DFT results

crystal & space group & case & theory & remark & result & experimental value \\
\hline
orthorhombic CuBi$_2$BaS$_4$ & #63 & - & r²SCAN+rVV10 & - & interband ε2 (0.5 eV) 6.4; interband ε2 (0.75 eV) 5.5; interband ε2 (1 eV) 5.5; interband ε2 (1.25 eV) 0.73; interband ε2 (1.5 eV) 1.2; interband ε2 (2 eV) 7.2 & - \\
tetragonal Au$_2$Yb & #139 & - & r²SCAN & - & states at Fermi level with spin-orbit coupling 1.94 per eV per atom & - \\
tetragonal AlInCu$_2$S$_4$ & #121 & Al on the In site, in the growth limit that most favours this defect & r²SCAN with HSE06 band edges & - & formation energy with Fermi level in mid gap 0.15 eV & - \\
orthorhombic InAuPt$_2$ & #47 & - & r²SCAN & - & absorption of a small sphere in water (400 to 700 nm) 18 μm²/μm³; absorption of a small sphere in water (700 to 1350 nm) 5.3 μm²/μm³ & - \\
alpha-aluminum oxide & #167 & pair made of a C-for-Al substitution and the Al vacancy & HSE06 & the host may rearrange around C_Al–v_Al(-7); C_Al–v_Al(-7) may not be converged & net spin moment (charge -7) 1 μB & - \\
tetragonal NbTiGe$_2$Sb$_2$ & #99 & - & r²SCAN & - & elastic constant (C11) 216 GPa; elastic constant (C12) 76.9 GPa; elastic constant (C13) 59.7 GPa; elastic constant (C33) 246 GPa; elastic constant (C44) 89.2 GPa; elastic constant (C66) 114 GPa & - \\
YCuSe2 & P-421m & - & r²SCAN & - & mean electron effective mass 0.38 m_e & - \\
monoclinic W$_2$LaAs$_5$ & #6 & - & r²SCAN+rVV10 & - & net magnetic moment 0.0 μB/atom & - \\
NaSrBO3 & P21/c & neutral B vacancy, 48-atom cell & r²SCAN & - & mean outward shift of the defect site's first shell of neighbours -0.081 Å; largest shift of a host atom 0.229 Å & - \\
SrTaO2N & Ima2 & - & r²SCAN & signs depend on the cell's orientation & second-harmonic coefficient (d33) -9.40 pm/V; second-harmonic coefficient (d31) 4.89 pm/V; second-harmonic coefficient (d32) -3.65 pm/V & - \\
L12 PdNi$_3$ & #221 & - & LAK & - & net magnetic moment 0.7 μB/atom & Ni0.75Pd0.25 (alloy, Fm-3m): saturation moment per atom 0.59 μB \\
hexagonal AuY$_2$C & #194 & - & r²SCAN & - & field gradient Vzz (Y) 2.31 ×10²¹ V/m²; field gradient's asymmetry (Y) 0.00; field gradient Vzz (C) 0.59 ×10²¹ V/m²; field gradient's asymmetry (C) 0.00 & - \\
orthorhombic Ga$_3$Ru$_4$Ge & #47 & - & r²SCAN & - & formation energy -0.3 eV/atom & - \\
interfacial La_Ni in NiSi$_2$(001)/Si(001) & - & 1.69×10¹⁴ atoms/cm² & r²SCAN & another sort of site lies lower; the Fermi level reaches a band edge; a lone dopant may differ; an idealized interface; this method failed its lab check & electron barrier -0.04 eV; hole barrier 0.82 eV & - \\
VRh6Sb & P4/mmm & - & r²SCAN & - & mean Bader basin volume (V) 9.0 Å³; mean Bader basin volume (Rh) 14.9 Å³; mean Bader basin volume (Sb) 15.6 Å³ & - \\
trigonal CuKRbF$_6$ & #149 & - & r²SCAN & - & other spins edge below the valence band top 0.61 eV; other spins edge above the conduction band bottom 0.55 eV & - \\
cubic cesium sodium yttrium chloride & #225 & free holes & HSE06 + SOC & - & Seebeck coefficient at 600 K (doping 1e+18 per cm³) 790 μV/K; Seebeck coefficient at 600 K (doping 1e+19 per cm³) 592 μV/K; Seebeck coefficient at 600 K (doping 1e+20 per cm³) 394 μV/K; Seebeck coefficient at 600 K (doping 1e+21 per cm³) 196 μV/K & - \\
ScVSbO6 & C2/c & - & r²SCAN+U & - & highest phonon frequency 746 cm-1; highest longitudinal phonon frequency at gamma 746 cm-1; mean phonon frequency 393 cm-1; Debye temperature of the mean phonon frequency 755 K; widest phonon gap 0 cm-1; zero point energy 73.2 meV/atom & - \\
cubic Ir$_3$Fe & #221 & - & r²SCAN & - & mean on site force constant (Fe) 131 N/m; mean on site force constant (Ir) 209 N/m & - \\
K3LuH2F4 & C2/m & on the lattice of K3ScH2F4 & HSE06+BSE & doubtful & binding energy of the lowest direct exciton 2.191 eV; energy of the lowest bright exciton 3.527 eV; refractive index at 589 nm with excitons 1.677 & - \\
a-O$_{71.43}$Nb$_{28.57}$ & - & Ag-for-Nb substitution, arithmetic mean over sites & r²SCAN & the same calculation in HSE06 failed its lab check; a learned potential made the glass & transition level above valence band (0/-1) 1.09 eV; transition level above valence band (-1/-2) 1.08 eV; transition level above valence band (-2/-3) 1.30 eV; transition level above valence band (-3/-4) 1.68 eV; transition level above valence band (0/-2) 1.09 eV; transition level above valence band (-1/-3) 1.19 eV & - \\
BaIn3 & Pm-3m & - & LDA & - & bulk modulus 41 GPa & - \\
AlB2-type manganese diboride & - & - & r²SCAN & - & formation energy -0.3 eV/atom & formation enthalpy -94.2 kJ/mol (298 K) \\
tetragonal CuAg$_6$ & #139 & neutral Cu on the Ag site (site 2 of 3), cell size N$_{atoms}$ = 35 & LDA & - & density of states within about 0.4 eV of the Fermi level 0.276 states/eV per atom & - \\